[PBEsol+DMFT] As2Co2Ti [P-3m1, no. 164]: Sommerfeld parameter γ = 14.265 mJ/(mol K²)
[PBEsol+DMFT] AlMo [Cmcm, no. 63]: Sommerfeld parameter γ = 3.864 mJ/(mol K²)
[PBEsol+DMFT] VWTi2C4 [R-3m]: Sommerfeld parameter γ = 7.768 mJ/(mol K²)
[PBEsol+DMFT] Al2Co3Ti [P4/mmm, no. 123], (110) facet, 8.2 Å film: Sommerfeld parameter γ = 11.484 mJ/(mol K²)
[PBEsol+DMFT] TiW3 [Immm, no. 71]: Sommerfeld parameter γ = 7.744 mJ/(mol K²)
[PBEsol+DMFT] GeMn2W [P4/mmm, no. 123]: Sommerfeld parameter γ = 5.560 mJ/(mol K²)
[PBEsol+DMFT] WMo3N4 [Pmm2]: Sommerfeld parameter γ = 11.768 mJ/(mol K²)
[PBEsol+DMFT] Ir4Ru [I4/m, no. 87], (110) facet, 4.3 Å film: Sommerfeld parameter γ = 22.645 mJ/(mol K²)
[PBEsol+DMFT] FeGe2La [P21/m, no. 11]: Sommerfeld parameter γ = 6.004 mJ/(mol K²)
[PBEsol+DMFT] cubic BaNbO3, at 3 GPa: Sommerfeld parameter γ = 4.275 mJ/(mol K²)
[PBEsol+DMFT] Fe2AlSi [P4/mmm], -3.6% biaxial strain in the (100) plane: Sommerfeld parameter γ = 9.156 mJ/(mol K²)
[PBEsol+DMFT] TiNb2 [Fd-3m]: Sommerfeld parameter γ = 19.848 mJ/(mol K²)
[PBEsol+DMFT] Ni4Pt5, (001)-oriented slab, about 8 Å thick ({210} on the underlying cubic axes): Sommerfeld parameter γ = 64.089 mJ/(mol K²)
[PBEsol+DMFT] Co4ZnGa3 [R-3m]: Sommerfeld parameter γ = 9.088 mJ/(mol K²)
[PBEsol+DMFT] Mn2C [I4/mcm]: Sommerfeld parameter γ = 26.682 mJ/(mol K²)
[PBEsol+DMFT] Cu4Ti3 [I4/mmm, no. 139]: Sommerfeld parameter γ = 16.135 mJ/(mol K²)
[PBEsol+DMFT] AgNdNi4 [F-43m, no. 216]: Sommerfeld parameter γ = 38.028 mJ/(mol K²)
[PBEsol+DMFT] Ba3O3S4V2 [P63, no. 173]: Sommerfeld parameter γ = 80.32 mJ/(mol K²)
[PBEsol+DMFT] SV2 [P4/nmm, no. 129], 2D sheet, 2 layers: Sommerfeld parameter γ = 7.305 mJ/(mol K²)
[PBEsol+DMFT] Ag3Pd2Rh [P4/mmm, no. 123]: Sommerfeld parameter γ = 22.656 mJ/(mol K²)
[PBEsol+DMFT] Ti6Pb2O [P-3m1]: Sommerfeld parameter γ = 31.320 mJ/(mol K²)
[PBEsol+DMFT] TiPtNiZn [I-4m2]: Sommerfeld parameter γ = 4.352 mJ/(mol K²)
[PBEsol+DMFT] Mn6GeSi [Pm-3] (remark: doubtful: the result may owe much to the strain of another method's geometry): Sommerfeld parameter γ = 112.96 mJ/(mol K²)
[PBEsol+DMFT] C14 Co2Ta [P63/mmc, no. 194], +3% uniaxial strain along [11-20]: Sommerfeld parameter γ = 13.584 mJ/(mol K²)
[PBEsol+DMFT] Ni7W [Fm-3m, no. 225]: Sommerfeld parameter γ = 22.000 mJ/(mol K²)
[PBEsol+DMFT] B19 AuTi, -3% biaxial strain in the (100) plane: Sommerfeld parameter γ = 13.236 mJ/(mol K²)
[PBEsol+DMFT] RhPt2Zn4 [I4/mmm]: Sommerfeld parameter γ = 4.816 mJ/(mol K²)
[PBEsol+DMFT] AlB2-type chromium diboride (CrB2), +2% biaxial strain in the (0001) plane: Sommerfeld parameter γ = 11.277 mJ/(mol K²); vs expt.: CrB2 (P6/mmm): Sommerfeld coefficient 12.99 mJ/(mol K²) (at a low temperature, from the heat capacity, on a single crystal)
[PBEsol+DMFT] NiS3Y [Pnma, no. 62]: Sommerfeld parameter γ = 6.285 mJ/(mol K²)
[PBEsol+DMFT] B2 iron monosilicide (FeSi): Sommerfeld parameter γ = 1.784 mJ/(mol K²); vs expt.: FeSi (cubic, P213): Sommerfeld coefficient 5.1 mJ/(mol K²) (linear term below 0.1 K, from defect-induced carriers)
[PBEsol+DMFT] Hf2Ti2C [P-3m1]: Sommerfeld parameter γ = 8.900 mJ/(mol K²)
[PBEsol+DMFT] Se2Te2VW [P3m1, no. 156]: Sommerfeld parameter γ = 21.138 mJ/(mol K²)